{"formula": "Zn2PdBaSi", "sg": "I4mm", "case": "+4.5% shear strain between [110] and [001]", "xc": "r²SCAN", "remark": "without LO-TO splitting", "top optical phonon [cm-1]": 271}
{"formula": "SnGa2MgN4", "sg": "I-42m", "xc": "r2SCAN+D3(BJ)-ATM", "remark": "without LO-TO splitting", "top optical phonon [cm-1]": 673}
{"formula": "Sn4CdS5", "sg": "I4/mmm", "xc": "PET-MAD-S 1.6 (machine-learned potential)", "remark": "without LO-TO splitting", "top optical phonon [cm-1]": 275}
{"formula": "1:2 ordered perovskite Ta2ZnBa3O9", "xc": "r²SCAN", "remark": "without LO-TO splitting", "top optical phonon [cm-1]": 812, "observed": "highest zone-centre phonon = 806 cm⁻¹ (polycrystal, Raman)"}
{"formula": "zircon-type LuVO4", "sg": "I41/amd", "xc": "PET-OMat, harmonic, on a structure that the potential relaxed and DFT didn't", "remark": "without LO-TO splitting", "top optical phonon [cm-1]": 879, "observed": "highest zone-centre phonon = 899 cm⁻¹ (Raman)"}
{"formula": "C2H6N10S2", "sg": "P-1", "xc": "PET-OMat-S+D3(BJ) (machine-learned potential)", "remark": "without LO-TO splitting", "top optical phonon [cm-1]": 2979}
{"formula": "Ga2In3N4As", "sg": "R3m", "case": "+1.5% uniaxial strain along [0001]", "xc": "PET-OMAD-S (machine-learned potential)", "remark": "without LO-TO splitting", "top optical phonon [cm-1]": 638}
{"formula": "GaSnAgF6", "sg": "P312", "case": "-1% biaxial strain in the (11-20) plane", "xc": "GGA-PBEsol", "remark": "without LO-TO splitting", "top optical phonon [cm-1]": 491}
{"formula": "NiMnSe2", "sg": "P-3m1", "xc": "r²SCAN", "remark": "without LO-TO splitting", "top optical phonon [cm-1]": 211}
{"formula": "MgS2", "sg": "Pa-3", "case": "+1% biaxial strain in the (001) plane", "xc": "GGA-PBEsol", "remark": "without LO-TO splitting", "top optical phonon [cm-1]": 486}
{"formula": "Hg3SnS4", "sg": "P-43m", "xc": "GGA-PBEsol", "remark": "without LO-TO splitting", "top optical phonon [cm-1]": 261}
{"formula": "Cl", "sg": "I4/m", "xc": "r2SCAN+D3(BJ)", "remark": "without LO-TO splitting", "top optical phonon [cm-1]": 496, "observed": "Cl (Cmce): highest zone-centre phonon = 540 cm⁻¹ (15 K, Raman spectroscopy)"}
{"formula": "Nb2Ta2AsN3", "sg": "Pmm2", "case": "+1.6% biaxial strain in the (001) plane", "xc": "MACE-MPA-0 (machine-learned potential)", "remark": "doubtful: it relaxed to a cell whose proportions differ from the given one's by over 8%; without LO-TO splitting", "top optical phonon [cm-1]": 450}
{"formula": "InTlRb2O4", "sg": "P2/m", "case": "+2% biaxial strain in the (010) plane, other dimensions held", "xc": "r²SCAN", "remark": "without LO-TO splitting", "top optical phonon [cm-1]": 448}
{"formula": "Pd(AsF6)2", "sg": "P-1", "xc": "r2SCAN+rVV10", "remark": "without LO-TO splitting", "top optical phonon [cm-1]": 766}
{"formula": "ZrBaN2", "sg": "P4/nmm", "xc": "r²SCAN", "remark": "without LO-TO splitting", "top optical phonon [cm-1]": 713}
{"formula": "AuLiH2", "sg": "R-3m", "case": "-3% uniaxial strain along [11-20], other dimensions held", "xc": "GGA-PBEsol", "remark": "without LO-TO splitting", "top optical phonon [cm-1]": 2003}
{"formula": "CuLaGe2", "sg": "R-3m", "xc": "PET-OMat-S (machine-learned potential)", "remark": "without LO-TO splitting", "top optical phonon [cm-1]": 194}
{"formula": "C7H3F2N", "sg": "P21/m", "case": "at 3 GPa", "xc": "HSE06+D3(BJ)", "remark": "without LO-TO splitting", "top optical phonon [cm-1]": 3299}
{"formula": "kermesite (Sb2OS2)", "xc": "r2SCAN+rVV10", "remark": "without LO-TO splitting", "top optical phonon [cm-1]": 629}
{"formula": "Cd2GeO4", "sg": "C2/m", "case": "on the lattice of Cd2SnO4", "xc": "SevenNet-l3i5+D3(BJ) (machine-learned potential)", "remark": "without LO-TO splitting", "top optical phonon [cm-1]": 594}
{"formula": "MoW2Se6", "sg": "P-6m2", "xc": "r2SCAN+rVV10", "remark": "without LO-TO splitting", "top optical phonon [cm-1]": 355}
{"formula": "In2Ni3Ge", "sg": "P6/mmm", "case": "-2.4% biaxial strain in the (11-20) plane", "xc": "GGA-PBEsol", "remark": "without LO-TO splitting", "top optical phonon [cm-1]": 319}
{"formula": "Al2TeSe", "sg": "P-6m2", "xc": "optPBE-vdW", "remark": "without LO-TO splitting", "top optical phonon [cm-1]": 435}